crystal; space group; case; experimental value; method; remark; result
ZrRuSi on top of Ge(111); -; -; -; r²SCAN; -; interfacial energy per unit area (γ_int) 0.65 J/m^2
In4SiO8; C2/m; -; -; r²SCAN; -; electron effective mass 0.25 mₑ
triclinic potassium mercury fluoride (KHgF6); P-1, #2; -; -; r²SCAN; -; "hull distance 49 meV per atom; cohesion energy 2.24 eV/atom; D_calc 4.45 g cm⁻³; formation energy with SOC -1.442 eV/atom"
tetragonal ordered BeGe0.5Si0.5P2; I-4, #82; V_P center, under the most favorable growth conditions for the defect; -; r2SCAN with HSE06 band edges; -; formation energy with the Fermi level at midgap 2.42 eV
triclinic tantalum molybdenum carbide (Ta2Mo2C3); P-1, #2; neutral V_Mo center, 28 atoms per supercell; -; HSE06; -; D(E) averaged from about 0.4 eV below to about 0.4 eV above EF 0.305 states/eV per atom
luzonite-type InGa3P4; P-43m; -; -; r²SCAN; -; specific heat capacity at 300 K 0.394 kJ/(kg K)
TiVRu; P3m1; -; -; r²SCAN; -; average volume per atom 14.2 Å³ per atom
Mg2ZnSeS2; Cmc21; at 300 K; -; r²SCAN; -; "a-axis phonon thermal conductivity κph 10 W/(m K); lattice thermal conductivity along the b axis 11 W/(m K); phonon thermal conductivity parallel to c 13 W/(m K)"
orthorhombic strontium calcium chromium fluoride (SrCaCrF7); Pnma, #62; (100) facet, F-terminated, with CaF4 beneath; -; r2SCAN+U; -; calculated band gap energy at the crystal face 2.25 eV
rhombohedral MnZr4(PO4)6; R-3, #148; -; -; r2SCAN+U; -; manganese site moment 4.41 μB
K3B6O10Br; R3m; interstitial H, in the growth that favours it most; -; r2SCAN with HSE06 band edges; further charges may be stable; formation energy with the Fermi level at midgap 2.17 eV
YNb2O6; C2/m; -; -; r²SCAN; -; "elastic constant C44 60.7 GPa; elastic constant C55 85.3 GPa; elastic constant C66 35.8 GPa; elastic constant C15 19.9 GPa; elastic constant C25 -6.5 GPa; elastic constant C35 -15.9 GPa"
Tb2HfS5; Pnma; -; -; r²SCAN; -; "elastic constant C44 56.6 GPa; elastic constant C55 51.9 GPa; elastic constant C66 53.1 GPa"
cubic praseodymium hydride (PrH2); Fm-3m, #225; -; a = 5.515 Å; LDA; -; unit cell dimension a 5.463 angstrom
amorphous Si61Zr21Ge18 oxide; -; -; -; r2SCAN+rVV10; a learned potential made the glass; material density 3.09 g cm⁻³
tetragonal lithium calcium protactinium fluoride (Li2CaPaF8); I-4, #82; -; -; r2SCAN+rVV10; -; bulk modulus B 77 GPa
TiNi3 on top of GaN(000-1); -; -; -; r2SCAN with HSE06 band edges; this method failed its lab check; "electron injection barrier 1.08 eV; hole injection barrier 2.07 eV"
Si-I; -; nearest-neighbor V_Si–Al_Si pair; -; HSE06; at or just beyond a band edge in HSE06; "(2−/3−) CTL above the VBM 1.14 eV; (2−/3−) CTL below the CBM 0.01 eV"
FeNi3(100)/NiGe(001) junction; -; -; -; r2SCAN+rVV10; -; "separation work 3.70 J/m^2; minimum atom–atom distance between film and substrate 2.28 angstrom; interfacial contact potential 0.23 eV"
orthorhombic Cr-Fe-Ir compound Cr2FeIr6; Fmmm, #69; -; -; r²SCAN; -; magnetic moment per atom 0.00 μB/atom
ErInO3; R3c; -; -; r²SCAN; -; bulk modulus B 164 GPa
monoclinic ordered In0.125Ga0.875N; Cm, #8; -; -; r²SCAN; signs depend on the cell's orientation; "piezoelectric coefficient e31 0.00 C/m2; piezoelectric coefficient e32 0.16 C/m2; piezoelectric coefficient e33 -0.14 C/m2; piezoelectric coefficient e35 -0.31 C/m2"
triclinic calcium bismuth vanadium oxide (CaBi6V4O20); P-1, #2; Vac_O center, Wyckoff site 2i, x = 0.06, y = 0.81, z = 0.42; -; r2SCAN with HSE06 band edges; further charges may be stable; emission linewidth at 300 K for hole capture by the +1 charge state 0.58 eV
TiP-type ZrAs; -; -; -; r²SCAN; -; "reflectance dip wavelength 440 nm; reflectance at the dip 38 %"